Within r2SCAN+rVV10, C21H17NO [P21] is found to have a principal EFG component V_zz at the O site of -13.5 ×10²¹ V/m², a η_Q(O) of 0.39, an O NQCC (absolute value) of 8.38 MHz, a highest pure quadrupole resonance frequency of oxygen of 2.45 MHz, a principal EFG component V_zz at the N site of -8.53 ×10²¹ V/m² and a η_Q(N) of 0.11.
Na4B2O5 [C2/c] was studied in r2SCAN, where its K/G equals 2.04, its longitudinal wave speed c_L equals 6.06 km/s, its transverse wave speed c_T equals 3.30 km/s, its average sound speed v_avg equals 3.68 km/s, its θ_D equals 490 K and its κ_min equals 1.4 W/(m·K).
TlCm5Se8 [I-4] was studied in r2SCAN+rVV10, where its total magnetization equals 7 μB per formula unit and its saturation magnetization equals 0.23 T.
Within r2SCAN+rVV10, Sr2Sb [I4/mmm] is found to have an E_form of -1.05 eV atom⁻¹.
BaSnTeO6 [P-31c] (at 300 K) was studied in r2SCAN, where its a-axis lattice thermal conductivity equals 7.5 W/(m·K), its b-direction phonon thermal conductivity k_ph equals 7.5 W/(m·K) and its lattice thermal conductivity along [001] equals 3.6 W/(m·K).
Ni2AuSn [Fm-3m] was studied in PBEsol, where its volume per atom equals 14.2 Å³ per atom.
HfY2O5 [Pnma] was studied in r2SCAN, where its high-frequency dielectric constant equals 4.00, its phonon contribution to the static permittivity equals 17.0, its refractive index n equals 2.00, its double refraction equals 0.038, its reflectance in the transparent region below the gap equals 0.111 and its α_el equals 13.1 Å³ per formula unit.
Within HSE06, the H_i^{×} defect in IrSrSi [P4/nmm] (24-atom cell) is found to have a density of electronic states g(E) within roughly 0.4 eV on either side of the Fermi level of 0.360 states/eV per atom.
HgInNpI6 [P312] was studied in r2SCAN+U, where its magnetic moment per atom equals 0.44 Bohr magnetons per atom.
Electrons in the conduction band of RhAgF4 [P21/c] was studied in r2SCAN+SOC (remark: The undoped crystal's own electrons and holes change the coefficient by 10 μV/K or more up to 10¹⁸ per cm³ at 600 K and up to 10¹⁹ at 900 K, and the second set's often at heavier doping and lower temperature too. Those values hang on the gap, and on giving electrons and holes the same relaxation time. r2SCAN usually makes a gap too narrow. HSE06 gives these bands a gap of 2.27 eV), where its peak τ-scaled power factor σS²/τ at room temperature equals 9.9 ×10¹⁰ W/(m K² s), its peak τ-scaled power factor σS²/τ at 600 K equals 22 ×10¹⁰ W/(m K² s) and its peak τ-scaled power factor σS²/τ at 900 K equals 31 ×10¹⁰ W/(m K² s).
Within r2SCAN, CuSiO3·H2O [R-3] is found to have a m_e* in the ab plane of 39 m0 and an electron effective mass along c of 45 m0.
HgFr2F5 [P4/mmm] was studied in r2SCAN, where its energy above hull (E_hull) equals 0.0 meV atom⁻¹, its mass per unit volume equals 6.23 g cm⁻³ and its E_form (SOC) equals -2.165 eV atom⁻¹.
Within HSE06, BeTlF3 [Pnma] is found to have a calculated direct band gap of 5.82 eV, a calculated E_g^SOC of 5.53 eV and a calculated lowest direct bandgap including spin-orbit interaction of 5.59 eV.
Within r2SCAN+rVV10 with HSE06 band edges, R-3m SrCN2(01-12) on Pmc21 InGaN2(100) [wurtzite (11-20)] is found to have a ΔE_v (film relative to the substrate) of -0.66 eV and a ΔE_c (film relative to the substrate) of 2.15 eV.
Ba3Zr2SnO9 [P-3m1] was studied in r2SCAN (remark: without LO-TO splitting), where its maximum zone-center phonon frequency (no LO-TO splitting) equals 783 cm^-1.
C24H22CuN4O8 [P-1] was studied in r2SCAN+rVV10, where its m_h* (2° from a) equals 29 m0.
Within r2SCAN, Sc6GeP2S3 [C2/m] is found to have a volume per atom of 18.7 Å³ per atom.
C16H15ClN2O [P-1] was studied in HSE06, where its calculated E_gap equals 2.45 eV.
scheelite strontium tungstate (-1.5% uniaxial strain along [110]) was studied in PBEsol (remark: doubtful), where its harmonic mean of the directional hole effective masses equals 2.282 m0.
Within r2SCAN, the GaRuSc(101) surface [Imma] (terminated by half a layer of Ga, with Sc beneath) is found to have a sphere-integrated magnetisation of the outermost ruthenium atoms of 0.12 μB.
Within r2SCAN+rVV10 with HSE06 band edges, F on Se's site in KCu2NbSe4 [Ama2] (site 4b at 0.25 0.29 0.49, in the growth that favours it most) is found to have a defect formation energy ΔH_D,q (q = +1, E_F = E_V) of 0.51 eV, a defect formation energy ΔH_D,q (q = 0, E_F = E_V) of 1.82 eV and a defect formation energy ΔH_D,q (q = -1, E_F = E_V) of 3.71 eV.
Within r2SCAN, TiCu2S3 [P21/m] is found to have a r2SCAN gap without SOC of 0.48 eV.
Within r2SCAN, In6TeO12 [R-3] (at 600 K) is found to have an a-axis lattice thermal conductivity of 2.2 W/(m·K), a b-direction phonon thermal conductivity k_ph of 2.2 W/(m·K) and a lattice thermal conductivity along [001] of 3.0 W/(m·K).
the In3ZnBa(100) surface [I4mm] (7.1 Å film) was studied in SCAN+rVV10, where its vacuum work function equals 3.69 eV.
Within r2SCAN+U, Ba2CuCr2F14 [C2/c] is found to have a principal EFG component V_zz at the Ba site of -6.85 ×10²¹ V/m², a η_Q(Ba) of 0.61, a Ba NQCC (absolute value) of 39.1 MHz, a highest pure quadrupole resonance frequency of barium of 20.7 MHz, a principal EFG component V_zz at the Cu site of -16.0 ×10²¹ V/m² and a η_Q(Cu) of 0.68.
AlAu2La [R-3m] was studied in r2SCAN, where its R(450 nm) equals 47 %, its R(550 nm) equals 48 %, its R(633 nm) equals 56 % and its R(650 nm) equals 60 %.
The Vac_O–Vac_O pair in rutile tin dioxide was studied in HSE06 (remark: shallow levels aren't counted), where its lowest stable charge state q_min equals 2 e.
zincblende gallium phosphide [F-43m] was studied in r2SCAN+rVV10, where its rigidity modulus μ of the isotropic aggregate equals 57.8 GPa, its isotropic modulus of elasticity E equals 143 GPa, its isotropic Poisson's ratio equals 0.235, its C11 equals 144 GPa, its C12 equals 63.0 GPa and its C13 equals 63.0 GPa. In experiments on it, the shear modulus is 55.3 GPa (isotropic average of measured elastic constants), the Young's modulus is 142 GPa, the Poisson's ratio is 0.31 (single crystal), the C11 is 141.2 GPa (cubic ZnS structure) and the C12 is 62.1 GPa (298 K).
AgCuC8As6 [Cm] was studied in r2SCAN+rVV10 (remark: doubtful: it includes the strain energy of another functional's geometry), where its E_form equals 0.70 eV atom⁻¹.
Within r2SCAN+rVV10, MoTe2 [P-6m2] is found to have a m_e* (DOS) of 2.5 m0, a N_c at room temperature of 1e+20 per cm³, an energy difference between the first and second conduction bands of 0.01 eV, a hole effective mass m_h* of 2.0 m0, a DOS effective mass m*_DOS (holes) of 1.6 m0 and a hole effective density of states (Nv) at room temperature of 5e+19 per cm³.
Within N12, Sr3AsCl3 [Pm-3m] is found to have an ε_s of 10.5.
Within r2SCAN+rVV10, ZrHf2S6 [C2/m] is found to have an E_form of -1.79 eV atom⁻¹.